Calculations on ordered AlAs0.5Sb0.5 [P-4m2, no. 115] with r2SCAN yield an incompressibility of 64 GPa. Calculations on ordered YAs0.75P0.25 [Pm-3m, no. 221] with PET-OMAD-S (machine-learned potential) yield an incompressibility of 85 GPa. Calculations on Tl6InAs3 [P-1, no. 2] (nonmagnetic calculation) with r2SCAN+rVV10 yield an incompressibility of 29 GPa. With PBEsol, we obtain for GaAlP2 [P3m1] an incompressibility of 86 GPa. When MgS (Fm-3m) is measured, the bulk modulus is 78.9 GPa (powder, high-pressure equation of state). Calculations on rock-salt MgS [Fm-3m] (+3% uniaxial strain along [110]) with PBEsol yield an incompressibility of 73 GPa. Calculations on NiAu2Zn [P4/mmm] with r2SCAN yield an incompressibility of 161 GPa. With r2SCAN, we obtain for B2 YbIn an incompressibility of 47 GPa. With PBEsol, we obtain for TaVMoC2 [R3m] an incompressibility of 286 GPa. Calculations on TbFe2H2 [I-4] with PBE yield an incompressibility of 98 GPa. Calculations on TaMoN2 [Pmm2, no. 25] with PBEsol yield an incompressibility of 366 GPa. Calculations on AlBP2 [P-4m2, no. 115] (uniaxial [100] strain of +1%) with PBEsol yield an incompressibility of 113 GPa. Calculations on NaCaTi2VSiO10 [C2, no. 5] with r2SCAN yield an incompressibility of 98 GPa. When Y2Si2O7 (γ, P21/c) is measured, the bulk modulus is 112 GPa (ceramic). Calculations on beta-Y2Si2O7 [C2/m] with PBEsol yield an incompressibility of 145 GPa. With r2SCAN, we obtain for Ba4Bi2O [I4mm, no. 107] an incompressibility of 32 GPa. With r2SCAN, we obtain for Ni2CdB [C2/m, no. 12] an incompressibility of 159 GPa. Calculations on KLiTe [P4/nmm] with r2SCAN yield an incompressibility of 21 GPa. With PET-OMAD-S (machine-learned potential), we obtain for CaLa [P4/mmm] an incompressibility of 20 GPa. With PBEsol, we obtain for LaRh2Si2 [I4/mmm, no. 139] an incompressibility of 144 GPa. With r2SCAN+rVV10, we obtain for P8Cl [C2/m] an incompressibility of 30 GPa. Calculations on SiGe [P3m1] with PBEsol yield an incompressibility of 81 GPa. Calculations on CoPt2Ni [Pmmm, no. 47] with EAM (force field) yield an incompressibility of 224 GPa. Calculations on Fe2Ni3Be [P4/mmm, no. 123] with r2SCAN yield an incompressibility of 195 GPa. Calculations on Ti2AgAl [I4/mmm, no. 139] with PBEsol yield an incompressibility of 122 GPa. With MACE-MPA-0 (machine-learned potential), we obtain for Y4O4TeSe [Cmmm] an incompressibility of 71 GPa. With PBE, we obtain for CaAuZn [Pnma, no. 62] an incompressibility of 59 GPa. With r2SCAN+rVV10, we obtain for NaAuSe [Fddd] an incompressibility of 34 GPa. With PET-OMat-S (machine-learned potential), we obtain for LiAlGe [P4/nmm] an incompressibility of 40 GPa. With PET-OMat-S (machine-learned potential), we obtain for TaSiC2 [P-6m2, no. 187] an incompressibility of 190 GPa. With PBE, we obtain for TmMgPt2 [Fm-3m, no. 225] an incompressibility of 114 GPa. With PBE, we obtain for Li2(N3)Cl [Ibam, no. 72] an incompressibility of 25 GPa. With r2SCAN, we obtain for ZrTiHgZn [F-43m, no. 216] an incompressibility of 119 GPa. With PBEsol, we obtain for In3P2As [P3m1, no. 156] an incompressibility of 63 GPa.